Computed values

Calculations on SnZn4Se5 (space group Imm2) (-0.5% biaxial strain in the (001) plane) with r2SCAN meta-GGA yield a lowest optical phonon frequency at Γ (imaginary shown as negative) of 20.61 cm^-1, a direction-averaged optical dielectric constant of 7.398 and a polarization-averaged long-wavelength refractive index of 2.720.
With DFT (PBEsol), we obtain for RbKAg2Se2 (space group P4mm) a lowest optical phonon frequency at Γ (imaginary shown as negative) of 36.48 cm^-1.
With r2SCAN meta-GGA, we obtain for Tl3NbO4 (space group Imm2) (at 2 GPa) a lowest optical phonon frequency at Γ (imaginary shown as negative) of 29.27 cm^-1, a direction-averaged optical dielectric constant of 5.177 and a polarization-averaged long-wavelength refractive index of 2.275.
With DFT (PBEsol), we obtain for AgHg2AlSe2S2 (space group Cm) a lowest optical phonon frequency at Γ (imaginary shown as negative) of 20.77 cm^-1.
With vdW-DF-cx, we obtain for rhombohedral ZnIn2S4 (space group R3m, no. 160) a lowest optical phonon frequency at Γ (imaginary shown as negative) of 26.31 cm^-1.
With DFT (PBEsol), we obtain for InGaBSb3 (space group Cm, no. 8) a lowest optical phonon frequency at Γ (imaginary shown as negative) of 38.60 cm^-1.
Calculations on ordered YMn2Sn0.5Si1.5 (space group Amm2, no. 38) with r2SCAN meta-GGA yield a lowest optical phonon frequency at Γ (imaginary shown as negative) of 106.5 cm^-1.
With DFT (PBEsol), we obtain for CsHS (space group P21/m, no. 11) (+1% biaxial strain in the (010) plane) a lowest optical phonon frequency at Γ (imaginary shown as negative) of 16.82 cm^-1, a direction-averaged optical dielectric constant of 2.963 and a polarization-averaged long-wavelength refractive index of 1.721.
With optB88-vdW, we obtain for 3R-NbS2 (space group R3m) (+1% biaxial strain in the (0001) plane) a lowest optical phonon frequency at Γ (imaginary shown as negative) of 201.8 cm^-1.
Calculations on Zn2As2O7 (space group C2/c, no. 15) with r2SCAN meta-GGA yield a lowest optical phonon frequency at Γ (imaginary shown as negative) of 78.62 cm^-1, a direction-averaged optical dielectric constant of 3.365 and a polarization-averaged long-wavelength refractive index of 1.834.
Calculations on ZrAuAl (space group P63/mmc, no. 194) (+3% uniaxial strain along [11-20], other dimensions held) with r2SCAN meta-GGA yield a lowest optical phonon frequency at Γ (imaginary shown as negative) of -98.16 cm^-1.
With r2SCAN+D3(BJ), we obtain for MgHfO3 (space group R-3, no. 148) a lowest optical phonon frequency at Γ (imaginary shown as negative) of 132.8 cm^-1, a direction-averaged optical dielectric constant of 3.715, a polarization-averaged long-wavelength refractive index of 1.927 and an extraordinary minus ordinary refractive index of -0.137.
With HSEsol, we obtain for Hf2Zr2O (space group P-3m1, no. 164) a lowest optical phonon frequency at Γ (imaginary shown as negative) of 67.04 cm^-1.
With optB88-vdW, we obtain for 1T-NbTe2 a lowest optical phonon frequency at Γ (imaginary shown as negative) of 103.5 cm^-1.
With r2SCAN meta-GGA, we obtain for ScZnIn2 (space group P4/mmm) a lowest optical phonon frequency at Γ (imaginary shown as negative) of 88.48 cm^-1.
Calculations on Fr2PdH6 (space group Fm-3m, no. 225) (at 4 GPa) with r2SCAN meta-GGA yield a lowest optical phonon frequency at Γ (imaginary shown as negative) of 58.61 cm^-1, a direction-averaged optical dielectric constant of 3.144, a polarization-averaged long-wavelength refractive index of 1.773 and an extraordinary minus ordinary refractive index of 0.000.
With DFT (PBEsol), we obtain for YLuO3 (space group Pnma, no. 62) (+1.5% biaxial strain in the (001) plane) a lowest optical phonon frequency at Γ (imaginary shown as negative) of 25.89 cm^-1, a direction-averaged optical dielectric constant of 4.519 and a polarization-averaged long-wavelength refractive index of 2.126.
Calculations on Ga4NP2As (space group I-42m) with r2SCAN meta-GGA yield a lowest optical phonon frequency at Γ (imaginary shown as negative) of 108.3 cm^-1.
Calculations on InAl5As3Sb3 (space group P3m1, no. 156) (-1.5% biaxial strain in the (11-20) plane) with r2SCAN meta-GGA yield a lowest optical phonon frequency at Γ (imaginary shown as negative) of 34.06 cm^-1.
With PET-OMat-S (machine-learned potential), we obtain for MnCo2Sn3 (space group Cmmm, no. 65) (-1% biaxial strain in the (100) plane) a lowest optical phonon frequency at Γ (imaginary shown as negative) of 73.39 cm^-1.
Calculations on Ti5Mo4Ru (space group P4/mmm) with DFT (PBEsol) yield a lowest optical phonon frequency at Γ (imaginary shown as negative) of 29.21 cm^-1.
With r2SCAN meta-GGA, we obtain for KAgCu2Br4 (space group I222) a lowest optical phonon frequency at Γ (imaginary shown as negative) of 34.48 cm^-1, a direction-averaged optical dielectric constant of 3.657 and a polarization-averaged long-wavelength refractive index of 1.912.
With r2SCAN+D4, we obtain for MgSiO3 post-perovskite (space group Cmcm) (+1% uniaxial strain along [010]) a lowest optical phonon frequency at Γ (imaginary shown as negative) of 204.0 cm^-1, a direction-averaged optical dielectric constant of 3.180 and a polarization-averaged long-wavelength refractive index of 1.783. When unstrained MgSiO3 (Pbca) is measured, the electronic permittivity is 2.76 (along a, 60 K, polarised infrared reflectance). When unstrained MgSiO3 (enstatite) is measured, the refractive index is 1.66 (at 589 nm, single listed value).
With vdW-DF-cx, we obtain for Zr2S (space group P-3m1) a lowest optical phonon frequency at Γ (imaginary shown as negative) of 126.6 cm^-1.
Calculations on Nb5Fe (space group P4/mmm, no. 123) (+1.6% biaxial strain in the (001) plane, other dimensions held) with MEAM (force field) yield a lowest optical phonon frequency at Γ (imaginary shown as negative) of 60.40 cm^-1.
With DFT (PBEsol), we obtain for TaSe2F (space group Imma, no. 74) a lowest optical phonon frequency at Γ (imaginary shown as negative) of -77.92 cm^-1.
Calculations on Rb3ClBr2 (space group P-3m1, no. 164) (at 0.5 GPa) with DFT-LDA yield a lowest optical phonon frequency at Γ (imaginary shown as negative) of 57.53 cm^-1, a direction-averaged optical dielectric constant of 2.701, a polarization-averaged long-wavelength refractive index of 1.644 and an extraordinary minus ordinary refractive index of -0.001.
Calculations on FrRbK2OI2 (space group I4mm, no. 107) with r2SCAN+D3(BJ) yield a lowest optical phonon frequency at Γ (imaginary shown as negative) of 30.60 cm^-1, a direction-averaged optical dielectric constant of 2.942 and a polarization-averaged long-wavelength refractive index of 1.715.
With MACE-MPA-0 (machine-learned potential), we obtain for Zr4NiCu (space group Cmmm, no. 65) a lowest optical phonon frequency at Γ (imaginary shown as negative) of 20.35 cm^-1.
With HSE12, we obtain for ScPtAgIn (space group F-43m, no. 216) a lowest optical phonon frequency at Γ (imaginary shown as negative) of 71.33 cm^-1.
Calculations on GaSb2O4Br (space group P4/mmm) with DFT (PBEsol) yield a lowest optical phonon frequency at Γ (imaginary shown as negative) of -91.37 cm^-1, a direction-averaged optical dielectric constant of 6.859, an onset of the high-absorption region (α ≥ 10/μm) of 2.873 eV, a 589 nm reflectivity of 24.58 %, a n(589 nm) of 2.964 and an extinction coefficient k at 589 nm of 0.075.
With r2SCAN meta-GGA, we obtain for InCuSb2 (space group Cmmm, no. 65) a lowest optical phonon frequency at Γ (imaginary shown as negative) of 39.38 cm^-1.